We ran r²SCAN+U on Na2PbNpBr8 [P2/m] and found that its ΔEf is -1.52 eV/atom.

We ran DFT (r2SCAN) on UCoAs2 [P4/nmm] and found that its interband part of Im ε(ω) at a photon energy of 3 eV is 16 and its interband part of Im ε(ω) at a photon energy of 5 eV is 9.5.

We ran rMS-RPBEl on TiAg [Pmma] and found that its ΔEf is -0.03 eV/atom. Experiment gives TiAg (P4/nmm) a formation enthalpy of -3.199 kJ/mol (powder, direct synthesis calorimetry).

We ran DFT (r2SCAN) on SrMnO3 [Pm-3m] and found that its bulk modulus B is 193 GPa. Experiment gives SrMnO3 (6-layer polytype, P63/mmc) a bulk modulus of 143.7 GPa (powder, synchrotron XRD in diamond anvil cell).

When Y7Ni22 [Fm-3m] is calculated with DFT (r2SCAN), the average volume per atom is 14.4 Å3/atom.

We ran DFT (r2SCAN) on Ca2MgAg4Zn3 [P-4m2] and found that its theoretical electronic band gap is 0.00 eV.

We ran DFT (r2SCAN) on CsBaRhO3 [C2/m] and found that its electron effective mass m* is 7.90 m0.

When ZrS [I41md] is calculated with DFT (r2SCAN), the ΔEf is -1.84 eV/atom.

When Sr2MgCu3Ga4 [P-4m2] is calculated with DFT (r2SCAN), the density of states at the Fermi level is 0.51 per eV per atom.

When Fr4RbP4 [Cm] is calculated with r²SCAN+rVV10, the distance to the convex hull is 7 meV/atom, the mass per unit volume is 5.55 g/cm3 and the formation energy with SOC is -0.495 eV/atom.

We ran DFT (r2SCAN) on an Y substitutional on Zr complexed with an Y substitutional on Zr in HfZrO4 [Pc] (ordered mixed crystal) (remark: the host may rearrange around Y_Zr–Y_Zr(+1)) and found that its (+1/0) level relative to the valence band maximum is 0.01 eV.

When CaCr(PO4)2 [P-3] is calculated with r²SCAN+U, the density of states effective mass for electrons is 1.7 m0, the conduction band effective density of states Nc at room temperature is 5.5e+19 per cm³, the CB1–CB2 separation within the CBM spin channel is 3.06 eV, the energy separation to the opposite-spin conduction band minimum is 2.01 eV, the hole mass is 4.2 m0 and the density-of-states mass md* for holes is 8.6 m0.